Q: What does r2SCAN+D3(BJ) give for NbW$_3$S$_4$Se$_4$ (Imm2) (uniaxial strain ε = +3% along [001])?
A: The theoretical band gap E$_g$ is 0.00 eV.

Q: What does DFT-HSE06 give for FeCo$_2$Ni (I$\bar{4}$m2)?
A: The theoretical band gap E$_g$ is 0.00 eV.

Task: estimate the DFT-HSE06 result for NiFe(PO$_4$)$_2$ (P2$_1$/m).
Answer: theoretical band gap E$_g$ 1.42 eV

Q: What does DFT-HSE06 give for RuCoNi$_2$Si$_8$ (R$\bar{3}$m) (at 12 GPa)?
A: The theoretical band gap E$_g$ is 0.00 eV.

Q: What does DFT-HSE06 give for Ni$_3$Se$_4$O$_{10}$Cl$_2$ (C2/m)?
A: The theoretical band gap E$_g$ is 4.54 eV.

Q: What does r2SCAN+rVV10 give for C$_6$H$_5$ClN$_4$ (P2$_1$/c)?
A: The theoretical band gap E$_g$ is 3.72 eV.

Q: What does PBE0 give for Cd$_3$Sc$_3$Sb$_3$SeS$_2$ (Cm)?
A: The theoretical band gap E$_g$ is 1.89 eV.

Experimentally, CaTiO3 (Pnma) has a band gap of 3.3 eV (powder, diffuse reflectance).
Task: estimate the evGW0@PBEsol result for CaTiO$_3$ (calcium titanate) (R$\bar{3}$).
Answer: theoretical band gap E$_g$ 6.32 eV

Task: estimate the HSE06+D3(BJ) result for TiNb$_2$S$_2$Se$_4$ (P3m1).
Answer: theoretical band gap E$_g$ 0.00 eV

Task: estimate the DFT-HSE06 result for YSc$_2$S$_3$(11$\bar{2}$0) surface (P$\bar{3}$m1) (5.6 Å thick film).
Answer: theoretical band gap E$_g$ 0.00 eV

Task: estimate the WC result for NaLi$_3$S$_2$ (P$\bar{4}$m2).
Answer: theoretical band gap E$_g$ 3.33 eV

Task: estimate the DFT-HSE06 result for Ta$_7$Mo (Pmmm).
Answer: theoretical band gap E$_g$ 0.00 eV